r²SCAN predicts that triclinic Gd2W4O15 in P-1 has an electron effective mass m_n* (density of states) of 11 m₀, a N_C (300 K) of 8.8e+20 cm^-3, an energy offset of the next same-spin conduction band of 0.01 eV, a m_h of 13 m₀, a hole density-of-states effective mass of 12 m₀ and a N_v at 300 K of 1e+21 cm^-3.
r2SCAN with spin–orbit coupling predicts that cubic AgIn5S8 in F-43m (remark: The undoped crystal's own electrons and holes change the coefficient by 10 μV/K or more up to 10¹⁹ per cm³ at 600 K and up to 10²⁰ at 900 K, and the second set's often at heavier doping and lower temperature too. Those values, of which some even have their sign reversed, hang on the gap, and on giving electrons and holes the same relaxation time. r2SCAN usually makes a gap too narrow. HSE06 gives these bands a gap of 0.95 eV) has an intrinsic Seebeck coefficient at 300 K of -535 μV/K, an intrinsic Seebeck coefficient at 600 K of -250 μV/K and an intrinsic Seebeck coefficient at 900 K of -171 μV/K.
GW (G0W0 from r2SCAN) gives tetragonal KMgBi in P4/nmm (under an applied pressure of 8 GPa) a calculated smallest direct gap of 2.203 eV. Measurements on KMgBi (P4/nmm) at ambient pressure find a band gap of 0.02 eV (single crystal, 5.2 K, scanning tunnelling spectroscopy).
r²SCAN predicts that tetragonal CaCe2PN5 in I4/mcm has a Ce 5d electron count per atom (filled states) of 1.7, a DOS-weighted average of E − E_VBM over occupied Ce 5d states of -3.41 eV, a Ce 4f electron count per atom (filled states) of 1.0, a DOS-weighted average of E − E_VBM over occupied Ce 4f states of -1.59 eV, a P 3p electron count per atom (filled states) of 1.1 and a DOS-weighted average of E − E_VBM over occupied P 3p states of -5.35 eV.
r²SCAN predicts that GdBi3O6 in P-4 (remark: the magnetic order is undecided) has a total magnetic moment per atom of 0.0 μ_B/atom.
r²SCAN gives SrHo2CuO5 in Pnma an a-axis hole effective mass of 8.5 m₀, a m*_h,b of 14 m₀ and a m_h* along c of 41 m₀.
r²SCAN predicts that monoclinic SrAu4Sn in C2/m has an Au 5d electron count per atom (filled states) of 9.7, a centroid of the occupied Au 5d PDOS (E_F = 0) of -4.59 eV, a Sn 5s electron count per atom (filled states) of 1.7, a centroid of the occupied Sn 5s PDOS (E_F = 0) of -7.37 eV, a Sn 5p electron count per atom (filled states) of 3.0 and a centroid of the occupied Sn 5p PDOS (E_F = 0) of -3.37 eV.
r²SCAN predicts that cubic NbV2Al in Fm-3m (remark: may be wrong, to judge by measurements) has an antiferromagnetic ordering temperature of 2910 K, a T_ord (mean field) of 3590 K, a Weiss constant θ of -2060 K, a bandwidth of spin-wave excitations of 996 meV and a maximum magnon velocity of 250 km/s.